Calculated properties

formula	symmetry	system	theory	result	measured
Tl4V2O7	P-3m1, No. 164	-	PBEsol, harmonic	ratio of the lowest phonon gap's upper edge to its lower (1 if there is no gap) by PBEsol 1.22; zero-point energy by PBEsol 51.4 meV per atom; vibrational entropy at 298 K by PBEsol 458 J/(mol K); harmonic heat capacity at 298 K by PBEsol 265 J/(mol K)	-
AlGe3Si6	I-4m2, No. 119	-	PBEsol, quasi-harmonic to first order, at constant pressure	heat capacity at constant pressure at 300 K by PBEsol 214 J/(mol K)	-
Li6TlGe	P4/mmm, No. 123	at: M	r²SCAN, harmonic	ratio of the lowest phonon gap's upper edge to its lower (1 if there is no gap) by r2SCAN 1.16; zero-point energy by r2SCAN 44.6 meV per atom; vibrational entropy at 298 K by r2SCAN 225.6 J/(mol K); lowest phonon at M (negative if imaginary) by r2SCAN 14 cm⁻¹	-
D022 TaAl3	I4/mmm	-	DFT (PBEsol)	mean linear thermal expansion coefficient at 300 K 8.785 10⁻⁶/K; mean Grüneisen parameter at 300 K 1.564; heat capacity at constant pressure at 300 K 89.28 J/(mol K); entropy at 298.15 K 96.12 J/(mol K)	linear thermal expansion coefficient = 11.7 10⁻⁶/K
Li4Pb7	Immm	-	a learned potential, harmonic, at constant volume, on a structure that the potential relaxed and DFT didn't	harmonic heat capacity at 298 K by a learned potential 263 J/(mol K)	-
LiYbSb	Pnma	-	r²SCAN, harmonic	vibrational entropy at 298 K by r2SCAN 112.5 J/(mol K); lowest phonon among the waves that double the cell (negative if imaginary) by r2SCAN 37 cm⁻¹; highest phonon at Γ without the LO shift by r2SCAN 369 cm⁻¹; mean phonon frequency by r2SCAN 167 cm⁻¹; zero-point energy by r2SCAN 31.1 meV per atom; most imaginary phonon (negative, or 0 if there is none) by r2SCAN 0 cm⁻¹	-
defect chalcopyrite CdGa2S4	I-4	-	PET-OMAD-S (machine-learned potential)	mean linear thermal expansion coefficient at 300 K 7.328 10⁻⁶/K; mean Grüneisen parameter at 300 K 0.527; heat capacity at constant pressure at 300 K 158.06 J/(mol K); entropy at 298.15 K 215.11 J/(mol K)	heat capacity = 162 J/(mol K) (300 K), standard entropy = 226.1 J/(mol K) (298 K, heat capacity integration)
Cs2TlGaF6	Fm-3m, No. 225	-	PBEsol, quasi-harmonic to first order, at constant pressure, with the electrons' part, if any	heat capacity at constant pressure at 300 K by PBEsol 237 J/(mol K)	-
wurtzite CdTe	P63mc, No. 186	-	r²SCAN, harmonic	ratio of the lowest phonon gap's upper edge to its lower (1 if there is no gap) by r2SCAN 1; top of the phonon spectrum by r2SCAN 163 cm⁻¹; lowest optical phonon at Γ (negative if imaginary) by r2SCAN 28 cm⁻¹; harmonic heat capacity at 298 K by r2SCAN 48.8 J/(mol K); mean frequency of Te's vibrations by r2SCAN 105 cm⁻¹; root-mean-square displacement of Te along one axis at 298 K by r2SCAN 0.132 Å	CdTe (F-43m): heat capacity = 50.4 J/(mol K) (300 K)
rutile TiO2	P42/mnm, No. 136	-	r²SCAN+U, harmonic, at constant volume	harmonic heat capacity at 298 K by r2SCAN+U 55.8 J/(mol K)	heat capacity = 55.02 J/(mol K) (rutile, 298 K)
Mg2NiAgSb2	P-4m2, No. 115	-	PET-OMAD-S (machine-learned potential)	mean linear thermal expansion coefficient at 300 K 16.02 10⁻⁶/K; mean Grüneisen parameter at 300 K 1.776; heat capacity at constant pressure at 300 K 145.50 J/(mol K); entropy at 298.15 K 207.90 J/(mol K)	-
YFe2Ge2	I4/mmm, No. 139	double counting: fixed, kelvin: 600	PBEsol+DMFT at 600 K with a fixed double counting, paramagnetic	paramagnet's gap by DMFT 0.0 eV; mass enhancement by DMFT 1.9; electronic heat capacity coefficient γ by DMFT, per formula unit 24.4 mJ/(mol K²); paramagnet's largest lasting local moment along one axis by DMFT 0.8 μB; largest instantaneous local moment along one axis by DMFT 1.89 μB	YFe2Ge2 (I4/mmm): band gap = 0 eV (a metal, no gap); YFe2Ge2 (ThCr2Si2 type, I4/mmm): Sommerfeld coefficient = 100 mJ/(mol K²) (heat capacity)
wurtzite ZnS	P63mc, No. 186	at 2.5 GPa	PET-OMAD-S (machine-learned potential)	entropy at 298.15 K 57.54 J/(mol K)	ZnS (phase not stated) at ambient pressure: standard entropy = 57.7 J/(mol K) (298 K)
TlCaI3	R3c, No. 161	-	a learned potential, harmonic, at constant volume, on a structure that the potential relaxed and DFT didn't	harmonic heat capacity at 298 K by a learned potential 122.5 J/(mol K)	-
LiYSe2	R-3m, No. 166	-	DFT (PBEsol)	heat capacity at constant pressure at 300 K 97.80 J/(mol K); entropy at 298.15 K 140.20 J/(mol K); long-wavelength refractive index (mean over directions) 2.677; birefringence (extraordinary less ordinary index) -0.243	-
α-Sc	-	at 2 GPa	DFT (PBEsol)	lowest optical phonon at the zone centre (negative if imaginary) 138.9 cm⁻¹; mean linear thermal expansion coefficient at 300 K 7.502 10⁻⁶/K; mean Grüneisen parameter at 300 K 0.800; heat capacity at constant pressure at 300 K 24.94 J/(mol K); entropy at 298.15 K 33.32 J/(mol K)	Sc (P63/mmc) at ambient pressure: heat capacity = 25 J/(mol K) (273 K); Sc (hcp (α), P63/mmc) at ambient pressure: Grüneisen parameter = 1.16 (298 K); Sc (hexagonal, P63/mmc) at ambient pressure: linear thermal expansion coefficient = 10.2 10⁻⁶/K; Sc (α, P63/mmc) at ambient pressure: standard entropy = 8.28 cal/(mol K) (298 K)
cubic BaSnO3	Pm-3m	at 20 GPa	DFT (PBEsol)	lowest optical phonon at the zone centre (negative if imaginary) 157.6 cm⁻¹; mean linear thermal expansion coefficient at 300 K 4.846 10⁻⁶/K; mean Grüneisen parameter at 300 K 1.372; heat capacity at constant pressure at 300 K 99.40 J/(mol K); entropy at 298.15 K 110.00 J/(mol K)	BaSnO3 (Pm-3m) at ambient pressure: linear thermal expansion coefficient = 9.3 10⁻⁶/K (ceramic, 300 to 1773 K, 95% dense, dilatometry)
zircon-type LuPO4	I41/amd	at 6 GPa	PET-OMAD-S (machine-learned potential)	lowest optical phonon at the zone centre (negative if imaginary) 112.9 cm⁻¹; mean linear thermal expansion coefficient at 300 K 10.61 10⁻⁶/K; mean Grüneisen parameter at 300 K 2.411; heat capacity at constant pressure at 300 K 104.28 J/(mol K); entropy at 298.15 K 103.98 J/(mol K)	LuPO4 (I41/amd) at ambient pressure: heat capacity = 99.72 J/(mol K) (298.15 K, fit to adiabatic and drop calorimetry), standard entropy = 99.72 J/(mol K) (298.15 K, adiabatic calorimetry); LuPO4 (zircon, I41/amd) at ambient pressure: linear thermal expansion coefficient = 6.2 10⁻⁶/K (293 to 1273 K, dilatometer)
KCdAs	P4/nmm, No. 129	-	DFT (PBEsol)	entropy at 298.15 K 127.71 J/(mol K)	-
sellaite (MgF2)	-	-	DFT (PBEsol)	lowest optical phonon at the zone centre (negative if imaginary) 83.37 cm⁻¹; mean linear thermal expansion coefficient at 300 K 9.696 10⁻⁶/K; thermal expansion coefficient across the c axis at 300 K 7.859 10⁻⁶/K; thermal expansion coefficient along the c axis at 300 K 13.37 10⁻⁶/K; mean Grüneisen parameter at 300 K 0.952; heat capacity at constant pressure at 300 K 61.26 J/(mol K)	linear thermal expansion coefficient = 10.7 10⁻⁶/K (polycrystal, Irtran 1), linear thermal expansion coefficient = 8.9 10⁻⁶/K (in the basal plane), linear thermal expansion coefficient = 14 10⁻⁶/K (sellaite, along c, 310 K), Grüneisen parameter = 1.21 (298 K), heat capacity = 61.59 J/(mol K) (298.15 K, evaluated compilation)
Ga2AlP3	P3m1	-	PET-OMAD-S (machine-learned potential)	lowest optical phonon at the zone centre (negative if imaginary) 69.40 cm⁻¹; mean linear thermal expansion coefficient at 300 K 3.869 10⁻⁶/K; thermal expansion coefficient across the c axis at 300 K 3.547 10⁻⁶/K; thermal expansion coefficient along the c axis at 300 K 4.515 10⁻⁶/K; mean Grüneisen parameter at 300 K 0.524; heat capacity at constant pressure at 300 K 129.48 J/(mol K)	-
CsCl-type MgAu	-	-	DFT (PBEsol)	mean linear thermal expansion coefficient at 300 K 19.03 10⁻⁶/K; mean Grüneisen parameter at 300 K 2.334; heat capacity at constant pressure at 300 K 49.46 J/(mol K); entropy at 298.15 K 80.34 J/(mol K)	heat capacity = 49.8 J/(mol K) (290 to 373 K, mean over 17-100 C)
AlB2-type TaB2	P6/mmm	-	PET-OMAD-S (machine-learned potential)	mean linear thermal expansion coefficient at 300 K 7.871 10⁻⁶/K; mean Grüneisen parameter at 300 K 2.047; heat capacity at constant pressure at 300 K 51.00 J/(mol K); entropy at 298.15 K 48.78 J/(mol K)	linear thermal expansion coefficient = 8.5 10⁻⁶/K, heat capacity = 48.12 J/(mol K) (298.15 K), standard entropy = 44.4 J/(mol K) (298 K)
AlB2-type VB2	P6/mmm, No. 191	-	PET-OMAD-S (machine-learned potential)	lowest optical phonon at the zone centre (negative if imaginary) 459.6 cm⁻¹; mean linear thermal expansion coefficient at 300 K 5.215 10⁻⁶/K; thermal expansion coefficient across the c axis at 300 K 3.846 10⁻⁶/K; thermal expansion coefficient along the c axis at 300 K 7.955 10⁻⁶/K; mean Grüneisen parameter at 300 K 1.342; heat capacity at constant pressure at 300 K 45.42 J/(mol K)	linear thermal expansion coefficient = 7.6 10⁻⁶/K (300 to 1300 K), linear thermal expansion coefficient = 4.7 10⁻⁶/K (in the basal plane, 300 K, high-temperature X-ray powder diffraction), heat capacity = 46.98 J/(mol K) (298 K)
NaLi2Rh3O6	C2/m	-	PET-OMAD-S (machine-learned potential)	mean linear thermal expansion coefficient at 300 K 18.61 10⁻⁶/K; mean Grüneisen parameter at 300 K 2.051; heat capacity at constant pressure at 300 K 242.8 J/(mol K); entropy at 298.15 K 215.5 J/(mol K)	-
Al2PAs	P3m1	-	PET-OMAD-S (machine-learned potential)	lowest optical phonon at the zone centre (negative if imaginary) 77.95 cm⁻¹; mean linear thermal expansion coefficient at 300 K 4.255 10⁻⁶/K; thermal expansion coefficient across the c axis at 300 K 4.916 10⁻⁶/K; thermal expansion coefficient along the c axis at 300 K 2.934 10⁻⁶/K; mean Grüneisen parameter at 300 K 0.576; heat capacity at constant pressure at 300 K 86.12 J/(mol K)	-
brannerite-type ZnV2O6	-	temperature: 300	self-consistent phonons (a learned potential corrected by PBEsol, on DFT's structure as the potential relaxed it when warm)	vibrational entropy at 300 K by SCPH in a potential corrected to PBEsol 171.9 J/(mol K)	-
Ca2Pt3Si5	Ibam, No. 72	-	PBEsol, quasi-harmonic to first order, at constant pressure, with the electrons' part, if any	heat capacity at constant pressure at 300 K by PBEsol 232 J/(mol K)	-
ZnTe	F-43m	at 4.5 GPa	DFT (PBEsol)	heat capacity at constant pressure at 300 K 47.70 J/(mol K); entropy at 298.15 K 79.46 J/(mol K)	ZnTe (F-43m) at ambient pressure: heat capacity = 49.79 J/(mol K) (298 K); ZnTe (zincblende, F-43m) at ambient pressure: standard entropy = 77.8 J/(mol K) (298 K)
NdZrAs	P4/nmm	-	PBEsol, harmonic	ratio of the lowest phonon gap's upper edge to its lower (1 if there is no gap) by PBEsol 1; zero-point energy by PBEsol 26.4 meV per atom; vibrational entropy at 298 K by PBEsol 109.8 J/(mol K); harmonic heat capacity at 298 K by PBEsol 71.7 J/(mol K)	-
Tm2CuNiO6	R3, No. 146	-	PBEsol, harmonic	ratio of the lowest phonon gap's upper edge to its lower (1 if there is no gap) by PBEsol 1.14; zero-point energy by PBEsol 60.4 meV per atom; vibrational entropy at 298 K by PBEsol 218 J/(mol K)	-
Nb3SnH2	P42/mmc, No. 131	element: H	a learned potential, harmonic, on a structure that the potential relaxed and DFT didn't	ratio of the lowest phonon gap's upper edge to its lower (1 if there is no gap) by a learned potential 3.77; zero-point energy by a learned potential 102.2 meV per atom; vibrational entropy at 298 K by a learned potential 130.8 J/(mol K); mean frequency of H's vibrations by a learned potential 1310 cm⁻¹; root-mean-square displacement of H along one axis at 298 K by a learned potential 0.125 Å	-